Computed values

When TaW2MoP4 (Amm2) is calculated with PBEsol+DMFT, the coefficient of the T-linear term in the electronic heat capacity is 8.264 mJ/(mol K²).
We ran PBEsol+DMFT on Co3PtAl2 (Cm) and found that its coefficient of the T-linear term in the electronic heat capacity is 34.008 mJ/(mol K²).
When iron monosilicide (FeSi) (P63/mmc) is calculated with PBEsol+DMFT, the coefficient of the T-linear term in the electronic heat capacity is 8.028 mJ/(mol K²). Experiment gives FeSi (cubic, P213) a Sommerfeld coefficient of 5.1 mJ/(mol K²) (linear term below 0.1 K, from defect-induced carriers).
When nickel monosilicide (NiSi) (Pmmn) ([100]–[001] shear strain: +3.6%) is calculated with PBEsol+DMFT, the coefficient of the T-linear term in the electronic heat capacity is 1.376 mJ/(mol K²). In experiments on unstrained NiSi (Pnma), the Sommerfeld coefficient is 1.73 mJ/(mol K²).
When NiPtGe (F-43m) (fixed PdPtGe cell) is calculated with PBEsol+DMFT, the coefficient of the T-linear term in the electronic heat capacity is 6.420 mJ/(mol K²).
We ran PBEsol+DMFT on the (110) surface of Zr5RuCo4 (P4/mmm) (4.5 Å film) and found that its coefficient of the T-linear term in the electronic heat capacity is 27.11 mJ/(mol K²).
We ran PBEsol+DMFT on Co2HfSi2 (I4/mmm) and found that its coefficient of the T-linear term in the electronic heat capacity is 7.450 mJ/(mol K²).
We ran PBEsol+DMFT on TiV4W (F-43m) and found that its coefficient of the T-linear term in the electronic heat capacity is 34.926 mJ/(mol K²).
We ran PBEsol+DMFT on V5Se4 (I4/m) and found that its coefficient of the T-linear term in the electronic heat capacity is 24.912 mJ/(mol K²).
We ran PBEsol+DMFT on gamma′-TiCo3 ((110) biaxial strain, ε = -1.2%) and found that its coefficient of the T-linear term in the electronic heat capacity is 23.428 mJ/(mol K²).
When Ir2Co4AlGa5 (I4/mmm) is calculated with PBEsol+DMFT, the coefficient of the T-linear term in the electronic heat capacity is 24.16 mJ/(mol K²).
We ran PBEsol+DMFT on MoPt2 (Immm) and found that its coefficient of the T-linear term in the electronic heat capacity is 4.710 mJ/(mol K²).
We ran PBEsol+DMFT on NbFeIr2 (P4/mmm) and found that its coefficient of the T-linear term in the electronic heat capacity is 14.432 mJ/(mol K²).
We ran PBEsol+DMFT on MoTaS4 (P-6m2) (uniaxially strained by -1.5% along [0001], zero transverse strain) and found that its coefficient of the T-linear term in the electronic heat capacity is 5.916 mJ/(mol K²).
When Y3Ni3Zn2N2 (R-3m) is calculated with PBEsol+DMFT, the coefficient of the T-linear term in the electronic heat capacity is 12.24 mJ/(mol K²).
We ran PBEsol+DMFT on NbMo (Pm-3m) and found that its coefficient of the T-linear term in the electronic heat capacity is 2.954 mJ/(mol K²). When Nb0.5Mo0.5 (alloy, bcc, Im-3m) is measured, the Sommerfeld coefficient is 2.01 mJ/(mol K²).